Calculated properties

Formula & Space group & Functional & Remark & Result & lab value \\
\hline
MgPaI$_{6}$ & C2/m & hybrid DFT (HSE06) & - & calculated minimum direct band gap 2.94 eV & - \\
LiVCoAl & F$\bar{4}$3m & hybrid DFT (HSE06) & - & calculated minimum direct band gap 1.28 eV; calculated band gap in the presence of spin-orbit coupling 0.96 eV & - \\
BaMg$_{2}$S$_{3}$ & Immm & hybrid DFT (HSE06) & - & calculated minimum direct band gap 3.34 eV; calculated band gap in the presence of spin-orbit coupling 2.94 eV & - \\
SrZnAsH & P3m1 & hybrid DFT (HSE06) & - & calculated minimum direct band gap 2.13 eV; calculated band gap in the presence of spin-orbit coupling 2.04 eV & - \\
SnGeSi$_{2}$ & R32 & DFT (r2SCAN) & - & calculated minimum direct band gap 0.22 eV & - \\
GeO$_{2}$ & I4$_{1}$/amd & hybrid DFT (HSE06) & - & calculated minimum direct band gap 5.16 eV & GeO2 (rutile, P42/mnm): band gap 4.6 eV (single crystal, spectroscopic ellipsometry) \\
Rb2VO3 & Cmcm & hybrid DFT (HSE06) & - & calculated minimum direct band gap 3.55 eV; theoretical density 4.36 g/cc; energy relative to the most stable decomposition products 21 meV atom⁻¹ & - \\
Bi$_{2}$TeO$_{6}$ & P2$_{1}$/c & GW (G0W0@r²SCAN) & - & calculated minimum direct band gap 5.61 eV; QP renormalization factor Z$_{VBM}$ 0.76; Z factor at the conduction band edge 0.82; calculated band gap in the presence of spin-orbit coupling 5.14 eV; calculated direct gap E$_{g}$,dir with spin-orbit coupling included 5.20 eV & - \\
OsSe2 & Pa-3 & HSEsol & - & calculated minimum direct band gap 0.87 eV & - \\
CaC2-type BaC$_{2}$ & - & hybrid DFT (HSE06) & - & calculated minimum direct band gap 3.47 eV & - \\
CsInF$_{4}$ & Pbcm & DFT (r2SCAN) & - & calculated minimum direct band gap 5.55 eV & - \\
EuIr$_{2}$P$_{2}$ & P3$_{2}$21 & hybrid DFT (HSE06) & - & calculated minimum direct band gap 0.70 eV & - \\
C$_{14}$H$_{8}$N$_{6}$Ni$_{2}$ & C2/c & r²SCAN+rVV10 & - & calculated minimum direct band gap 2.64 eV & - \\
VO(AsO4) & Pnma & GW (G0W0@r²SCAN) & - & calculated minimum direct band gap 3.96 eV; QP renormalization factor Z$_{VBM}$ 0.72; Z factor at the conduction band edge 0.71; calculated band gap in the presence of spin-orbit coupling 3.96 eV; calculated direct gap E$_{g}$,dir with spin-orbit coupling included 3.96 eV & - \\
LiSr$_{2}$GeH & P2$_{1}$/m & hybrid DFT (HSE06) & - & calculated minimum direct band gap 1.12 eV; calculated band gap in the presence of spin-orbit coupling 1.08 eV & - \\
Ho$_{2}$(SO$_{4}$)$_{3}$ & P2/c & hybrid DFT (HSE06) & 4f levels left out & calculated minimum direct band gap 7.14 eV & - \\
KBa4Sb3O & I4/mcm & hybrid DFT (HSE06) & - & calculated minimum direct band gap 1.70 eV & - \\
RbK₂TeF & P4/mmm & hybrid DFT (HSE06) & - & calculated minimum direct band gap 3.23 eV; calculated band gap in the presence of spin-orbit coupling 2.98 eV; calculated direct gap E$_{g}$,dir with spin-orbit coupling included 2.98 eV & - \\
C$_{20}$H$_{18}$Cl$_{4}$N$_{8}$Pd$_{2}$ & P$\bar{1}$ & r²SCAN+rVV10 & - & calculated minimum direct band gap 2.64 eV & - \\
Fr$_{2}$AgCoF$_{6}$ & Immm & hybrid DFT (HSE06) & - & calculated minimum direct band gap 2.89 eV; calculated band gap in the presence of spin-orbit coupling 2.82 eV & - \\
C$_{6}$H$_{4}$N$_{2}$O$_{4}$ & P2$_{1}$/c & hybrid DFT (HSE06) & - & calculated minimum direct band gap 3.51 eV; calculated band gap in the presence of spin-orbit coupling 3.49 eV & - \\
C$_{13}$H$_{10}$Ag$_{3}$As$_{2}$NO$_{5}$ & P$\bar{1}$ & r²SCAN+rVV10 & - & calculated minimum direct band gap 2.42 eV & - \\
Na$_{2}$LiGaF$_{6}$ & P2$_{1}$/c & hybrid DFT (HSE06) & - & calculated minimum direct band gap 9.00 eV; calculated band gap in the presence of spin-orbit coupling 8.96 eV & - \\
Li2Ba2CeSe5 & C2/m & hybrid DFT (HSE06) & - & calculated minimum direct band gap 1.94 eV; calculated band gap in the presence of spin-orbit coupling 1.61 eV; calculated direct gap E$_{g}$,dir with spin-orbit coupling included 1.77 eV & - \\
Ca$_{3}$C$_{3}$Br$_{2}$ & Cmcm & hybrid DFT (HSE06) & - & calculated minimum direct band gap 2.05 eV & - \\
CsKCd$_{2}$As$_{2}$ & P4mm & r²SCAN+rVV10 & - & calculated minimum direct band gap 0.70 eV & - \\
K$_{2}$NaNpO$_{4}$ & P2/m & r²SCAN+U & - & calculated minimum direct band gap 1.94 eV; calculated band gap in the presence of spin-orbit coupling 1.77 eV & - \\
Rb2Li4Gd4S9 & C2/m & hybrid DFT (HSE06) & - & calculated minimum direct band gap 2.91 eV & - \\
BaAgSb & P$\bar{6}$m2 & r²SCAN+rVV10 & - & calculated minimum direct band gap 0.59 eV; calculated band gap in the presence of spin-orbit coupling 0.13 eV & - \\
C19H16N2O2S & P-1 & hybrid DFT (HSE06) & - & calculated minimum direct band gap 2.87 eV; calculated band gap in the presence of spin-orbit coupling 2.86 eV & - \\
Rb$_{3}$Tl$_{2}$I$_{5}$ & C2/m & hybrid DFT (HSE06) & - & calculated minimum direct band gap 3.83 eV; calculated band gap in the presence of spin-orbit coupling 3.36 eV; calculated direct gap E$_{g}$,dir with spin-orbit coupling included 3.38 eV & - \\
Rb2MgPa2Se6 & C2/m & hybrid DFT (HSE06) & - & calculated minimum direct band gap 2.17 eV & - \\